How well do first-principles methods describe orthorhombic CoTe2 (Pnnm)?

Formation energy. Calculations give -0.167 eV/atom with r²SCAN, -0.22 eV/atom with MACE-MPA-0 (machine-learned potential), -0.19 eV/atom with r2SCAN+D4, -0.203 eV/atom with LDA, -0.169 eV/atom with PBE, -0.201 eV/atom with rev-vdW-DF2 and -0.192 eV/atom with r2SCAN+rVV10. Experiment gives -19.5 kcal/mol, or -0.282 eV/atom (formation enthalpy, measured at 603-723 K, corrected to 298 K with estimated heat capacity change, emf cell).

Volume. Calculations give 22 Å³/atom with r2SCAN+rVV10, 22.28 Å³/atom with PBE, 22.05 Å³/atom with r2SCAN+D4, 20.75 Å³/atom with LDA, 21.67 Å³/atom with rev-vdW-DF2, 21.75 Å³/atom with MACE-MPA-0 (machine-learned potential) and 22.37 Å³/atom with r²SCAN. In the lab it is 21.60 Å³/atom (diffraction).

Density. Calculations give 7.9 g/cm³ with r2SCAN+rVV10, 7.77 g/cm³ with r²SCAN, 7.804 g/cm³ with PBE, 8.022 g/cm³ with rev-vdW-DF2 and 7.88 g/cm³ with r2SCAN+D4. In the lab it is 8 g/cm³ (marcasite, from X-ray cell).

Band gap. Calculations give 0.00 eV with LDA (VWN), 0.00 eV with PBE, 0.00 eV with PBEsol, 0.00 eV with rev-vdW-DF2, 0.00 eV with r2SCAN+D4, 0.00 eV with LAK, 0.00 eV with r²SCAN, 0.00 eV with LDA, 0.00 eV with r2SCAN+rVV10 and 0.00 eV with HSE06. Measurements give 0 eV (a metal, no gap).

Heat capacity at 300 K. Calculations give 73.8 J/(K mol CoTe2) with r2SCAN, quasi-harmonic to first order, at constant pressure, with the electrons' part, if any. Measurements give 75.24 J/(mol K) (heat capacity, 298.15 K, adiabatic-shield calorimetry).

Debye temperature. Calculations give 282 K with r²SCAN. In the lab it is 273.1 K (orthorhombic marcasite, single crystal, calorimetric, heat capacity) and 273 K (from heat capacity below 7 K, on a single crystal).

Cohesive energy. Calculations give 3.45 eV/atom with PBE, 3.26 eV/atom with r²SCAN and 3.53 eV/atom with r2SCAN+rVV10. In the lab it is 3.1 eV per atom (marcasite, atomization enthalpy at 298 K, emf cell).